Crystal & Space group & measured & Method & Bulk modulus B [GPa] \\
\hline
K2SmMoO8P & Ibca & - & DFT-r2SCAN & 56 \\
Al2AgPtLa & P4/nmm & - & DFT-r2SCAN & 101 \\
ZrGeS3Te & P3m1 & - & rVV10 & 35 \\
ScGd3S & Pm-3m & - & DFT-HSE06 & 56 \\
SnZr3O8 & P1 & - & DFT-r2SCAN & 201 \\
ScLa5 & Cmmm & - & DFT-r2SCAN & 24 \\
FeWLa & Imma & - & SevenNet-0 (machine-learned potential) & 103 \\
Mg2Cu2Li2PH4Cl9 & P1 & - & DFT-r2SCAN & 15 \\
barium hydrosulfide (Ba(SH)2) & P-3m1 & - & r2SCAN+rVV10 & 15 \\
lithium tellurate (Li2TeO4) & P4122 & - & DFT-r2SCAN & 75 \\
Ba2Zn4InSi3 & P-4m2 & - & DFT-r2SCAN & 62 \\
ZnPdMg & Imma & - & DFT-r2SCAN & 107 \\
FeLi2F4 & Cmcm & - & r2SCAN+U & 77 \\
Au2CaBa3O4Cl2 & Pm & - & SevenNet-0 (machine-learned potential) & 53 \\
ε-niobium nitride & P63/mmc & NbN (hexagonal epsilon-NbN, P63/mmc): bulk modulus = 373.3 GPa (ceramic, 300 K, ultrasonic interferometry) & DFT-r2SCAN & 333 \\
In2AgSbO6 & R3 & - & DFT-r2SCAN & 144 \\
KCa12Si4O26S2F & R-3m & - & DFT-r2SCAN & 93 \\
AlZnMo4C2 & P-6m2 & - & DFT-r2SCAN & 201 \\
Al2Pd6La3 & Im-3m & - & DFT-r2SCAN & 91 \\
gallium phosphate (GaPO4) & C2221 & - & DFT-r2SCAN & 19 \\
Rh5Mn2SiB2 & P4/mbm & - & DFT-r2SCAN & 234 \\
Al3CoIr2Ti3 & P-62m & - & SevenNet-l3i5 (machine-learned potential) & 202 \\
Mg6Cu2Pd & P-3m1 & - & MACE-MPA-0 (machine-learned potential) & 55 \\
TaWGaC & P63mc & - & DFT-r2SCAN & 213 \\